Computed values

crystal & space group & theory & result & measured \\
\hline
BaNiAl4 & Pmma & r2SCAN & shear modulus G 43.5 GPa; tensile modulus 104 GPa; Poisson's ratio 0.19; mass per unit volume 4.05 g/cm3; K 53.6 GPa; universal anisotropy index A^U 0.69 & - \\
Mn3As & I-4 & r2SCAN & shear modulus G 37 GPa; tensile modulus 94 GPa & - \\
IrO3 & R-3c & r2SCAN & shear modulus G 102 GPa; tensile modulus 244 GPa & - \\
C27H20Br2O3 & P1 & r²SCAN+rVV10 & shear modulus G 4.1 GPa; tensile modulus 11.1 GPa; Poisson's ratio 0.35; mass per unit volume 1.68 g/cm3; K 12.0 GPa; universal anisotropy index A^U 2.1 & - \\
LiSr4Ag3 & Pmm2 & r²SCAN+rVV10 & shear modulus G 12 GPa; tensile modulus 32 GPa & - \\
ordered Mg0.75Zn0.25Au & Im-3m & r2SCAN & shear modulus G 28 GPa; tensile modulus 77 GPa & - \\
FeZn3 & P63/mmc & r2SCAN & shear modulus G 47 GPa; tensile modulus 124 GPa & - \\
2H-silver gallium oxide & - & r2SCAN & shear modulus G 48.9 GPa; tensile modulus 133 GPa; Poisson's ratio 0.36; mass per unit volume 7.27 g/cm3; K 157 GPa; universal anisotropy index A^U 7.3 & AgGaO2 (3-layer polytype, R-3m): bulk modulus = 169 GPa (powder, synchrotron XRD to 9.7 GPa) \\
RhCu7 & Fm-3m & r2SCAN & shear modulus G 56 GPa; tensile modulus 153 GPa & - \\
YMnF7 & P21/c & r²SCAN+U & shear modulus G 39.3 GPa; tensile modulus 97.3 GPa; Poisson's ratio 0.24; mass per unit volume 3.92 g/cm3; K 60.2 GPa; universal anisotropy index A^U 1.5 & - \\
PrMnGe & P4/nmm & r2SCAN & shear modulus G 52.0 GPa; tensile modulus 126 GPa; Poisson's ratio 0.21; mass per unit volume 6.72 g/cm3; K 73.8 GPa; universal anisotropy index A^U 0.12 & - \\
NdHoB2N4 & R32 & r2SCAN & shear modulus G 75 GPa; tensile modulus 196 GPa & - \\
LaIrZn11 & C2/m & r2SCAN & shear modulus G 48.2 GPa; tensile modulus 124 GPa; Poisson's ratio 0.29; mass per unit volume 8.51 g/cm3; K 99.2 GPa; universal anisotropy index A^U 0.51 & - \\
ZrAl3-type Pd3Tl & - & r2SCAN & shear modulus G 46 GPa; tensile modulus 126 GPa & - \\
LaZnAl6 & P4/mmm & r2SCAN & shear modulus G 42.2 GPa; tensile modulus 106 GPa; Poisson's ratio 0.26; mass per unit volume 3.79 g/cm3; K 71.6 GPa; universal anisotropy index A^U 0.26 & - \\
Y4AsTe3 & I4/mmm & r²SCAN+rVV10 & shear modulus G 35.2 GPa; tensile modulus 90.4 GPa; Poisson's ratio 0.28; mass per unit volume 6.05 g/cm3; K 69.5 GPa; universal anisotropy index A^U 2.4 & - \\